Simulation summary

tetragonal CrCo5Al4 [P4/mmm] was studied in r²SCAN, where its elastic tensor component C11 equals 319 GPa, its elastic tensor component C12 equals 117 GPa, its elastic tensor component C13 equals 153 GPa, its elastic tensor component C33 equals 288 GPa, its elastic tensor component C44 equals 164 GPa and its elastic tensor component C66 equals 163 GPa.

monoclinic Mg5CoO6 [C2/m] was studied in r2SCAN+U, where its centroid of the Mg-projected phonon DOS equals 347 1/cm, its centroid of the Co-projected phonon DOS equals 221 1/cm and its centroid of the O-projected phonon DOS equals 440 1/cm.

Within r2SCAN with HSE06 band edges, interstitial Mg in ordered inverse spinel Mg2TiO4 (remark: further charges may be stable) is found to have an E_ZPL (hole capture, initial charge +1) of 4.00 eV, a lattice reorganization energy λ (h⁺ capture, initial q = +1) of 1.02 eV, a mean energy of the phonons coupled to hole capture by a centre of charge +1 of 73 meV, a lower bound to the Huang-Rhys S factor for hole capture at a centre in charge state +1 of 13.9, a ΔEb (classical, nonradiative hole capture, q = +1) of 2.17 eV and a free-to-bound emission peak (radiative hole capture, initial q = +1) of 2.98 eV.

Hole transport in chalcopyrite CdGeP2 [I-42d] was studied in PBEsol on HSE06 bands + spin-orbit coupling, where its total density-of-states effective mass at room temperature equals 0.35 m_e, its band-edge effective density of states at room temperature equals 0.51 ×10¹⁹ per cm³, its calculated Seebeck coefficient S at room temperature and 1 × 10¹⁸ cm⁻³ equals 320 μV K⁻¹, its PF_max (model, 300 K) equals 15 μW/(cm K²), its ε_inf equals 10.2 and its static dielectric constant equals 12.6.

Within r²SCAN, hexagonal Hf2NiAl3 [P6_3/mmc] is found to have a heat of formation of -0.58 eV/atom.

Within r2SCAN+rVV10 shifted to the HSE06 gap, AgAuF4 [C2/c] is found to have a n at 589 nm along the indicatrix axis 31° from the crystallographic c axis of 1.79, a n (E ∥ b, λ = 589 nm) of 1.88 and a refractive index at 589 nm in a direction 37° from the a axis of 2.05.

Within r2SCAN+rVV10, monoclinic YAlTe2 [Pm] is found to have an elastic tensor component C44 of 40.6 GPa, an elastic tensor component C55 of 42.3 GPa, an elastic tensor component C66 of 60.3 GPa, an elastic tensor component C15 of -4.0 GPa, an elastic tensor component C25 of -1.3 GPa and an elastic tensor component C35 of -3.9 GPa.

orthorhombic AuZn6Ga2 [Immm] was studied in r²SCAN, where its partial DOS of Au 5d states at EF per eV and Au atom equals 0.037, its partial DOS of Zn 3d states at EF per eV and Zn atom equals 0.010, its partial DOS of Ga 4s states at EF per eV and Ga atom equals 0.057 and its partial DOS of Ga 4p states at EF per eV and Ga atom equals 0.54.

Within r2SCAN + spin-orbit coupling, hole transport in monoclinic Sn5O6 [P2_1/c] is found to have a Seebeck coefficient at 900 K and a carrier concentration of 1e+18 cm⁻³ of 716 μV K⁻¹, a Seebeck coefficient at 900 K and a carrier concentration of 1e+19 cm⁻³ of 518 μV K⁻¹, a Seebeck coefficient at 900 K and a carrier concentration of 1e+20 cm⁻³ of 320 μV K⁻¹ and a Seebeck coefficient at 900 K and a carrier concentration of 1e+21 cm⁻³ of 129 μV K⁻¹.

Within r2SCAN+U, the (010) face of monoclinic GaV2O6 [Cm] (top layer GaV2O6, then GaV2O6) is found to have a half the trace of the surface stress tensor (tensile positive) of 1.8 N/m.

Within r2SCAN+rVV10, the (0001) face of trigonal Ta2CSe2 [P-3m1] (top layer Se, then Ta) is found to have a change in distance of the outermost Se atoms from the slab midplane on relaxation of 0.00 angstrom.

triclinic In2SiS3 [P-1] was studied in r2SCAN+rVV10 shifted to the HSE06 gap, where its refractive index at 589 nm in a direction 36° from the a axis equals 3.07, its refractive index at 589 nm for light polarized at 23° to b equals 3.42 and its n at 589 nm along the indicatrix axis 49° from the crystallographic c axis equals 3.81.

Within PBEsol, CdO [R3m] (remark: without LO-TO splitting) is found to have an ω_max(Γ) of 452 1/cm. When CdO (rocksalt, Fm-3m) is measured, the highest zone-centre phonon is 262 cm⁻¹ (infrared measurements).

Within LDA, orthorhombic Ca2YAu3 [Cmmm] is found to have a volume per atom of 21.5 A^3/atom.

Within r²SCAN, orthorhombic MoPt2 [Cmcm] is found to have a partial DOS of Mo 4d states at EF per eV and Mo atom of 0.99 and a partial DOS of Pt 5d states at EF per eV and Pt atom of 0.43.

Within r²SCAN, HfTiC2 [R-3m] is found to have an imaginary part of the interband dielectric function at 3 eV of 13 and an imaginary part of the interband dielectric function at 5 eV of 9.9.